Compound; Space group; System; Theory; Remark; Result; lab value
tetragonal Pd4Sr2Ge3As; P-4m2, no. 115; -; r2SCAN; metallic, and in good metals electrons carry most of the heat; "Pugh's ratio B/G 3.15; longitudinal elastic wave velocity (v_l) 4.22 km/s; shear sound velocity 1.99 km/s; average acoustic velocity 2.24 km/s; T_D 246 K; minimum lattice thermal conductivity κ_min 0.62 W m⁻¹ K⁻¹"; -
ilmenite-type SnTiO3; -; -; HSE06; -; calculated bandgap 1.89 eV; band gap = 1.82 eV (powder, diffuse reflectance)
cubic ZnCuScMg; P-43m, no. 215; -; SCAN; doubtful: it includes the strain energy of another functional's geometry; total-energy difference E − E(ordered F-43m) 52.65 meV/atom; -
Sr2CmO4; Pbam; -; r²SCAN shifted to the HSE06 gap; -; "n_a(589 nm) 2.17; refractive index at 589 nm for light polarized along b 2.62; n_c(589 nm) 2.28"; -
orthorhombic Ba2SeS; Pmmn, no. 59; -; r²SCAN+rVV10; -; average volume per atom 34.3 A^3/atom; -
trigonal NbHfN; P3m1, no. 156; -; r2SCAN; -; "spectral width of the hyperbolic regime 0.00 eV; average interband contribution to Im(ε) in the 800–2500 nm range 37"; -
LaCu2 on Ge(111); -; -; r²SCAN with HSE06 band edges; this method failed its lab check; "φ_Bn 0.37 eV; φ_Bp 0.28 eV"; -
tetragonal ZnCuBa4; P4/mmm, no. 123; -; r²SCAN+rVV10; -; "Re ε_r at 633 nm wavelength -4.1; imaginary relative permittivity (2nk) at 633 nm 8.7"; -
orthorhombic Pb3SiO8; Immm, no. 71; -; r2SCAN; -; average volume per atom 12.4 A^3/atom; -
trigonal Rb3Nb3O12B2; P31m, no. 157; -; r²SCAN shifted to the HSE06 gap; -; "RI (long-wavelength limit) 1.98; electronic dielectric constant 3.92; 589 nm refractive index 2.04; birefringence in the long-wavelength limit 0.016; double refraction for 589 nm light 0.024; Abbe number 25"; -
monoclinic Al4Y2Sr6O15; C2, no. 5; H at an interstitial site; HSE06; -; "charge-state transition level (+/−) referenced to the VBM 3.87 eV; charge-state transition level (+/−) under the CBM 1.85 eV"; -
LiSmCu2P2; P-3m1; electrons; r²SCAN+SOC; The undoped crystal's own electrons and holes change the coefficient by 10 μV/K or more up to 10²⁰ per cm³ at 300 K, up to 10²¹ at 600 K and up to 10²¹ at 900 K, and the second set's often at heavier doping and lower temperature too. Those values hang on the overlap, and on giving electrons and holes the same relaxation time. r2SCAN can close a real gap. In the DFT code and without spin-orbit coupling, HSE06 gives these bands no gap; "thermopower at 900 K for a doping level of 1e+18 cm⁻³ -5 uV/K; thermopower at 900 K for a doping level of 1e+19 cm⁻³ -5 uV/K; thermopower at 900 K for a doping level of 1e+20 cm⁻³ -9 uV/K; thermopower at 900 K for a doping level of 1e+21 cm⁻³ -27 uV/K"; -